DFT results

Ca2BiMnO6 (calcium bismuth manganese oxide) in P2_1/m, No. 11 was studied in r2SCAN+U, where its average partial charge on calcium by Bader partitioning equals 1.61 e, its average partial charge on bismuth by Bader partitioning equals 2.57 e, its average partial charge on manganese by Bader partitioning equals 1.84 e and its average partial charge on oxygen by Bader partitioning equals -1.27 e.

Mg3Pd2In2 intermetallic in R-3m, No. 166 was studied in r2SCAN meta-GGA, where its imaginary part of the interband dielectric function at 0.5 eV equals 39, its imaginary part of the interband dielectric function at 0.75 eV equals 24, its imaginary part of the interband dielectric function at 1 eV equals 21, its imaginary part of the interband dielectric function at 1.25 eV equals 23, its imaginary part of the interband dielectric function at 1.5 eV equals 16 and its imaginary part of the interband dielectric function at 2 eV equals 20.

Within rev-vdW-DF2, ZrNbSe2Te2 in P2/m, No. 10 is found to have a mean atomic volume of 26 Å3/atom.

Within r2SCAN shifted to the HSE06 gap, Y9Al5S21 in R3 is found to have a long-wavelength refractive index of 2.46, a high-frequency dielectric constant of 6.07, an index of refraction n for 589 nm light of 2.59, a long-wavelength Δn of 0.011, a birefringence (λ = 589 nm) of 0.012 and a V-number of 16.

MgTiIn2 intermetallic in P4/mmm, No. 123 was studied in r2SCAN meta-GGA, where its plasma frequency equals 3.45 eV, its Fermi velocity v_F (rms) equals 4.41 ×10⁵ m/s, its electrical resistivity times electron MFP equals 20.3 ×10⁻¹⁶ Ω m², its lowest plasma frequency ω_p equals 3.09 eV, its maximum Drude plasma frequency equals 3.62 eV and its resistivity scaling figure of merit ρλ for the best axis equals 18.9 ×10⁻¹⁶ Ω m².

Within PBEsol with spin–orbit coupling, Mg2PtAg intermetallic in Fm-3m, No. 225 is found to have an ω_p of 7.3 eV, a Fermi velocity v_F (rms) of 1.02 ×10⁶ m/s, an Allen–Dynes logarithmically averaged phonon energy of 9.9 meV, an Allen–Dynes root-mean-square phonon frequency ω_2 of 16 meV, an electron-phonon coupling constant λ times mean square phonon energy of 67 meV² and a median phonon energy weighted by α²F(ω)/ω of 9.4 meV.

Zr2CoPt3Si4 (zirconium cobalt platinum silicide) in P-4m2, No. 115 was studied in r2SCAN meta-GGA, where its net spin moment equals 0.0 μB per atom.

Ti2Ni intermetallic in I4/mmm, No. 139 (biaxial ε_∥ = +2.4%, (001) plane) was studied in PET-OMAD-S (machine-learned potential), where its mean atomic volume equals 14 Å3/atom. As measured, unstrained Ti2Ni (Fd-3m) has a volume of 14.94 Å³/atom (diffraction).

non-crystalline silicon lanthanum boron oxynitride (Si0.71La0.21B0.08O0.459N0.931) was studied in r2SCAN+rVV10 (remark: a learned potential made the glass), where its speed of sound (longitudinal) equals 6.87 km/s and its shear wave velocity equals 3.83 km/s.

Within r2SCAN meta-GGA, ZrPdPtIn intermetallic in F-43m, No. 216 is found to have a Fermi-level density of states of 0.58 per eV per atom.

Tl2ZrBr5I in I4mm, No. 107 was studied in r2SCAN meta-GGA, where its harmonic mean of the directional hole effective masses equals 0.991 m0.

CaRhZn4 in F-43m was studied in r2SCAN meta-GGA, where its plasma frequency equals 4.30 eV, its Fermi velocity v_F (rms) equals 4.29 ×10⁵ m/s and its electrical resistivity times electron MFP equals 12.4 ×10⁻¹⁶ Ω m².

chalcopyrite CuAlTe2 was studied in r2SCAN meta-GGA, where its mean atomic volume equals 27 Å3/atom.

Y6Zn3Si2Ge in C2/m, No. 12 was studied in r2SCAN meta-GGA, where its density equals 5.391 g/cm3, its mean nearest-neighbor separation equals 3.056 Å, its a equals 10.15 Å, its lattice parameter b equals 6.874 Å, its c lattice constant equals 7.817 Å and its lattice angle β of the conventional cell equals 104.2 degrees.

Within r2SCAN+DMFT at 1500 K with a fixed double counting, Co in Fm-3m (double counting: fixed, bands: r2scan, kelvin: 1500) is found to have a relative change in resistivity for a tenfold reduction in the assumed scattering rate of 51 %.

BaTeO3 in P2_1/m, No. 11 was studied in HSE06 hybrid DFT, where its high-frequency dielectric constant equals 3.49, its refractive index n equals 1.87, its birefringence equals 0.142, its below-bandgap Fresnel reflectance equals 0.092 and its electronic contribution to the polarizability equals 10.2 Å³ per formula unit.

Within r2SCAN meta-GGA, LiCaSnN (lithium calcium tin nitride) in I4mm, No. 107 is found to have a nearest-neighbour bond length d(Li–N) of 1.92 Å, a nearest-neighbour bond length d(Sn–N) of 2.09 Å and a nearest-neighbour bond length d(Ca–N) of 2.52 Å.

Within PBEsol+DMFT at 600 K with a fixed double counting, Mg3NiPd12B2 (magnesium nickel palladium boride) in R3m, No. 160 (double counting: fixed, bands: pbesol, kelvin: 600) is found to have a magnetic-ion contribution to the states at the poorer edge of the DMFT gap (0 if there is no gap or a wide band sets it) of 0.00 %.

Within r2SCAN with spin–orbit coupling, MoMnGaC (molybdenum manganese gallium carbide) in P6_3mc, No. 186 is found to have an orbital magnetic moment of molybdenum with spins along c of -0.001 μB and a m_orb(Mo) for M ∥ a of -0.003 μB.

ZnNiTe3O8 in C2, No. 5 was studied in HSE06 hybrid DFT, where its calculated bandgap equals 4.5 eV.

Within r2SCAN meta-GGA, Ca2GaSn4 intermetallic in I4/mmm, No. 139 is found to have an EFG tensor eigenvalue V_zz for Ca of 1.53 ×10²¹ V/m², an asymmetry parameter of the electric field gradient at Ca of 0.60, a magnitude of the Ca quadrupole coupling constant of 1.51 MHz, a Ca NQR frequency ν_NQR (highest line) of 0.312 MHz, an EFG tensor eigenvalue V_zz for Ga of 4.90 ×10²¹ V/m² and an asymmetry parameter of the electric field gradient at Ga of 0.00.

Within r2SCAN+rVV10, Hf(0001) [P6_3/mmc]/Te2SO7(110) [Pmn2_1] is found to have a minimum atom–atom distance between film and substrate of 1.96 Å and a dipole-induced potential shift at the interface of -0.20 eV.

Within r2SCAN+rVV10, Ba2CuGa in R3m is found to have a geometric thickness of one layer (without vdW radii) of 4.04 Å, a monolayer strain on release from the crystal of 1.7 %, a bulk interlayer spacing of 8.72 Å and a shortest interatomic distance between layers of 5.16 Å.

SrCm2F8 in C2/m was studied in HSE06 hybrid DFT, where its calculated E_g^dir equals 7.08 eV and its calculated band gap including spin-orbit coupling equals 6.11 eV.

Within r2SCAN meta-GGA, ScHf5 intermetallic in Cm, No. 8 is found to have a formation energy per atom of 0.0 eV/atom.

A 2D sheet of CaMgSbI (bilayer, one layer rotated by 180°, I directly above I) was studied in DFT-LDA, where its ionization potential equals 5.4 eV.

Sr2Pt3Al5 intermetallic in Ibam, No. 72 was studied in r2SCAN meta-GGA, where its Fermi-level density of states equals 0.38 per eV per atom.

Within r2SCAN+U, BaMn2V2O8 (barium manganese vanadium oxide) in I4_1/acd, No. 142 is found to have an average partial charge on barium by Bader partitioning of 1.65 e, an average partial charge on manganese by Bader partitioning of 1.60 e, an average partial charge on vanadium by Bader partitioning of 2.25 e and an average partial charge on oxygen by Bader partitioning of -1.17 e.

Ti2RhCu3 intermetallic in Fddd, No. 70 was studied in r2SCAN meta-GGA, where its N_3d(E_F) of Ti in states/(eV·Ti atom) equals 1.32, its N_4d(E_F) of Rh in states/(eV·Rh atom) equals 0.33 and its N_3d(E_F) of Cu in states/(eV·Cu atom) equals 0.13.

Within SCAN, SrIn2As2 (strontium indium arsenide) in P6_3/mmc, No. 194 is found to have a formation energy per atom of -0.8 eV/atom.

Sc2FePdC (scandium iron palladium carbide) in P4/mmm, No. 123 was studied in r2SCAN meta-GGA, where its EFG tensor eigenvalue V_zz for Sc equals -7.98 ×10²¹ V/m², its asymmetry parameter of the electric field gradient at Sc equals 0.18, its magnitude of the Sc quadrupole coupling constant equals 42.4 MHz, its Sc NQR frequency ν_NQR (highest line) equals 9.06 MHz, its EFG tensor eigenvalue V_zz for Fe equals -11.4 ×10²¹ V/m² and its asymmetry parameter of the electric field gradient at Fe equals 0.00.

Within r2SCAN meta-GGA, AgSn2Se3 (silver tin selenide) in Immm, No. 71 is found to have a DOS(E_F) (with SOC) of 0.35 per eV per atom.